Simulation summary

half-Heusler NiHfSi by HSE06 -> calculated Eg^dir 1.589 eV
KAuF4 (I4/mcm) by HSE06@PBE -> calculated Eg^dir 4.589 eV
HgZnS2 (P3m1) by PBEsol -> calculated Eg^dir 0.386 eV
α-MoO3 (Pnma, #62) by HSE06@PBE -> calculated Eg^dir 4.268 eV [observed: MoO3 (orthorhombic alpha-MoO3, Pnma): smallest direct gap = 3.2 eV (nanostructure, diffuse reflectance spectroscopy)]
w-BN by HSE06+D3(BJ) -> calculated Eg^dir 9.970 eV [observed: BN (hexagonal (h-BN), P63/mmc): smallest direct gap = 6.45 eV (film, doped, 300 K, photocurrent excitation spectroscopy)]
CuAu-ordered In0.5Ga0.5P (P-4m2, #115), +2% isotropic strain within the (001) plane by PBEsol -> calculated Eg^dir 0.810 eV [observed: unstrained In0.5Ga0.5P (alloy, F-43m): band gap = 1.9 eV (298 K, direct, random alloy (disordered Ga/In))]
ordered Sc0.5In0.5N (P4/mmm, #123) by PBE -> calculated Eg^dir 0.754 eV
cotunnite-type BaCl2 by PBE0@PBE -> calculated Eg^dir 7.140 eV
SnC (P63mc, #186) by GW (G0W0 from PBEsol) -> calculated Eg^dir 1.407 eV
rutile ZnF2 (P42/mnm, #136) by PBE0@PBE -> calculated Eg^dir 6.989 eV [observed: band gap = 7.0 eV]
tetragonal NbLaO4, +0.5% isotropic strain within the (001) plane by HSE06 -> calculated Eg^dir 5.756 eV [observed: NbLaO4 (C2/c): optical gap = 4.35 eV (from a fit that allows for excitons, at an unstated temperature, by diffuse reflectance, on a powder)]
LaScAl2O6 (Imm2), +1.5% uniaxial strain along [001], other dimensions held by WC -> calculated Eg^dir 3.605 eV
BeCdSSe (R3m, #160) by PBEsol0 -> calculated Eg^dir 3.575 eV
Sn4Se5S3 (Cm) by LDA -> calculated Eg^dir 0.662 eV
ordered GaP0.5Sb0.5, slab model of the (11-20) surface, ~8 Å thick, outermost Sb replaced by As by PBE -> calculated Eg^dir 1.290 eV
PbCdS2 (P-4m2, #115) by PBEsol -> calculated Eg^dir 1.307 eV
antifluorite Rb2Se (Fm-3m), at 2 GPa by HSE06 -> calculated Eg^dir 3.501 eV
cubic perovskite TaKO3, at 6 gigapascals by HSE06@PBE -> calculated Eg^dir 4.619 eV [observed: TaKO3 (Pm-3m) at ambient pressure: smallest direct gap = 4.35 eV (single crystal, spectroscopic ellipsometry)]
B1 CsF, -3% isotropic strain within the (001) plane by HSE06@PBE -> calculated Eg^dir 7.550 eV
alpha-LiAlO2 (R-3m), +1% uniaxial strain along [0001] by HSE06@PBE -> calculated Eg^dir 8.322 eV
B2NAs (P-4m2, #115), +1% isotropic strain within the (100) plane by HSE06 -> calculated Eg^dir 0.732 eV
NbScO4 (P-4m2, #115), lattice parameters set to YNbO4 values by PBE0 -> calculated Eg^dir 4.039 eV [observed: unstrained NbScO4 (monoclinic wolframite-type, P2/c): band gap = 4.8 eV (powder, UV-vis diffuse reflectance)]
Be2MgN2 (P-3m1, #164), at 1.5 gigapascals by AM05 -> calculated Eg^dir 5.168 eV
cubic TiSrO3 (Pm-3m, #221), uniaxial [110] strain of +2% by GW (G0W0 from PBE) -> calculated Eg^dir 3.522 eV [observed: unstrained TiSrO3 (cubic perovskite, Pm-3m): smallest direct gap = 3.77 eV (single crystal, 300 K, spectroscopic ellipsometry)]
AlGaO3 (R3m, #160), +1% isotropic strain within the (0001) plane by HSE06@PBE -> calculated Eg^dir 3.745 eV [observed: AlGaO3 (alloy, R-3c): band gap = 6.45 eV (film, XPS energy-loss onset)]
PtK2Br4 (P4/mmm, #123), -1% isotropic strain within the (001) plane by HSE06@PBE -> calculated Eg^dir 2.780 eV
InTe, 2D form, two monolayers stacked with a 180° twist, tellurium above tellurium by HSE06 -> calculated Eg^dir 1.899 eV
B3As2N (P3m1, #156) by HSE06 -> calculated Eg^dir 0.377 eV
ordered AlP0.4As0.6 (R3m, #160) by HSE03 -> calculated Eg^dir 2.666 eV
ordered Ga0.5Al0.5N (P3m1, #156), (0001) plane strained biaxially by +3%, remaining dimensions unchanged by GW (G0W0 from PBE) -> calculated Eg^dir 3.753 eV
Sb2S3, 2D form by HSE06@PBE -> calculated Eg^dir 1.887 eV
rock-salt PbSe (Fm-3m, #225), +4.5% strain along [001], no Poisson relaxation by LDA (remark: doubtful: the gap is so narrow that the bands may be crossed or inverted) -> calculated Eg^dir 0.089 eV [observed: unstrained PbSe (rocksalt, Fm-3m): smallest direct gap = 0.29 eV (300 K)]